Computed values

Mg2Pd2Bi (space group P4/mbm) | r2SCAN meta-GGA | states at the Fermi level 0.37 per eV per atom
hexagonal Sc$_2$Sn (space group P6$_3$/mmc, hexagonal) | r2SCAN meta-GGA | site moments (Sn) -0.09 μB
orthorhombic IrInGe (space group Pnma, orthorhombic) | r2SCAN meta-GGA | absorption of a small sphere in water (400 to 700 nm) 15 μm²/μm³ | absorption of a small sphere in water (700 to 1350 nm) 6.4 μm²/μm³
UH12C8O6 (space group P-1), (011) surface, ending in H over C and 2 H | r2SCAN+rVV10 | computed gap at face 0.00 eV
hexagonal Ba$_3$Co(CN)$_3$ (space group P6$_3$/m, hexagonal) | r2SCAN meta-GGA | electron mass (in the ab plane) 0.91 m_e | electron mass (along c) 1.4 m_e
monoclinic Si$_2$C$_3$ (space group C2/m, monoclinic), +2% axial strain in the [100] direction | GLLB-SC | hole mass (harmonic mean over directions) 0.453 m_e
monoclinic (NH$_4$)$_2$MoCl$_6$ (space group C2/m, monoclinic) | r2SCAN+U+rVV10 | quadrupole coupling size (Mo) 7.30 MHz | highest NQR line (Mo) 2.19 MHz
tetragonal La$_2$Co$_3$PtAs$_4$ (space group P-4m2, tetragonal) | r2SCAN meta-GGA | computed band gap 0.00 eV
hexagonal Hf$_6$RuBi$_2$ (space group P-62m, hexagonal) | r2SCAN meta-GGA | states at Fermi level with spin-orbit coupling 0.62 per eV per atom
orthorhombic Mg$_2$Pt$_2$Zn (space group Immm, orthorhombic) | r2SCAN meta-GGA | interband ε2 (3 eV) 10 | interband ε2 (5 eV) 6.1
NbCr3 (space group Immm) | DFT (PBEsol) | density of states within about 0.2 eV of the Fermi level 0.610 states/eV per atom | mean Fermi velocity 5.160 10⁵ m/s | shear modulus (Hill average) 94.74 GPa | Young's modulus (Hill average) 251.5 GPa | Poisson's ratio (Hill average) 0.327 | longitudinal speed of sound in a polycrystal 6.758 km/s
Fm-3m Au(100) on P-62m SrAs(10-10), fit 2 | r2SCAN+rVV10 | shortest distance across 2.54 Å | interface dipole 2.39 eV
rhombohedral HfSeH$_2$ (space group R-3m, rhombohedral), freestanding sheet, layer count 3 | HSE06+D3 | cleavage energy 0.31 J/m²
rhombohedral Ba$_2$CuAl (space group R3m, rhombohedral), (0001) facet, top layer Ba, then CuAl | r2SCAN+rVV10 | mean surface energy 0.26 J/m² | cleavage energy 32.2 meV/Å² | mean tensile surface stress averaged over directions -0.5 N/m
o-HfO$_2$ (space group Pca2$_1$, orthorhombic), $\mathrm{F_{O}}$–$\mathrm{O_{i}}$ center | HSE06 hybrid DFT (remark: the host may rearrange around F_O–O_i(0)) | binding energy (positive if they attract) (between neutral defects) 3.39 eV
monoclinic BaTeO$_3$ (space group P2$_1$/m, monoclinic) | DD-r2SCANH with spin-orbit coupling | excess of the least direct gap over the band gap by DD-r2SCANH 0.02 eV
rhombohedral BaAu$_4$In$_2$Bi (space group R-3m, rhombohedral) | r2SCAN meta-GGA | volume 25.4 Å³ per atom
ZrSi$_2$(010) grown on CrSi$_2$(10-10) | r2SCAN+rVV10 | shortest distance across 2.35 Å
cubic antiperovskite Ca$_3$SnO, -1.5% axial strain in the [111] direction | r2SCAN0 | computed band gap 1.24 eV
Mg2LaCdP3 (space group P63/mmc), on the lattice of Mg2LaZnP3 | DFT (PBEsol) (remark: doubtful: the smearing may have much effect on the result; without LO-TO splitting) | highest zone-center phonon frequency 370 cm⁻¹
orthorhombic Li$_2$BaSi (space group Pmmn, orthorhombic) | r2SCAN meta-GGA | volume 24.8 Å³ per atom [experiment: volume = 25.00 Å³/atom (diffraction)]
trigonal Cu$_2$C$_2$N$_2$TeSe (space group P3m1, trigonal) | r2SCAN50 | onset of strong absorption (10 per μm) 5.900 eV | reflectance at 589 nm 10.07 % | refractive index at 589 nm 1.930 | extinction coefficient at 589 nm 0.000 | refractive index at 193 nm 2.792 | extinction coefficient at 193 nm 0.409
orthorhombic PtAu (space group Pmmn, orthorhombic) | r2SCAN meta-GGA | formation energy 0.05 eV per atom
monoclinic Rb$_8$Pt$_2$AsP$_3$ (space group Cm, monoclinic) | r2SCAN meta-GGA | density 3.825 g/cm³ | mean distance to the nearest neighbour 2.963 Å | lattice constant a 18.61 Å | lattice constant b 5.832 Å | lattice constant c 10.10 Å | β of the conventional cell 100.4 °